Computed values

| Compound | Space group | Case | Theory | Volume [Å³ per atom] | measured |
|---|---|---|---|---|---|
| Ga3Mo2Zr3B | P63/mcm, #193 | - | r²SCAN | 16.3 | - |
| Sn2Cu2AuAg | I4mm, #107 | superlattice with 1/1 periodicity | r²SCAN | 18.2 | - |
| Au2HgGeTe4 | I222, #23 | - | r2SCAN+rVV10 | 29.7 | - |
| Zn2SSe | P-4m2, #115 | -3% biaxial strain parallel to (001) | DFT-LDA | 19.6 | - |
| OsMn2 | Pnma, #62 | - | r²SCAN | 13.6 | - |
| MoW7 | Im-3m | - | MACE-MPA-0 (machine-learned potential) | 16.0 | - |
| BeTe | F-43m | +1% uniaxial strain along [111] | GFN1-xTB (tight binding) | 21.6 | - |
| CrSiMo2N4 | P-6m2, #187 | superlattice with 1/1 periodicity | GGA-PBEsol | 8.9 | - |
| Na2H2O | Cm, #8 | - | GGA-PBEsol | 12.0 | - |
| VCr2O6 | Pna21, #33 | - | r2SCAN+U+rVV10 | 9.6 | - |
| PtIrCaB2 | F222, #22 | - | r²SCAN | 14.9 | - |
| FeTiAs | P4/nmm, #129 | non-spin-polarized | r²SCAN | 13.7 | - |
| BeZnTe2 | P-4m2, #115 | - | r2SCAN+rVV10 | 25.2 | - |
| Al2NiTc | Fm-3m, #225 | - | r²SCAN | 12.8 | - |
| rhombohedral BTO | - | - | GGA-PBEsol | 12.7 | volume = 12.83 Å³/atom (diffraction) |
| Mn3FeO8 | Cmmm | - | r2SCAN+U | 9.4 | - |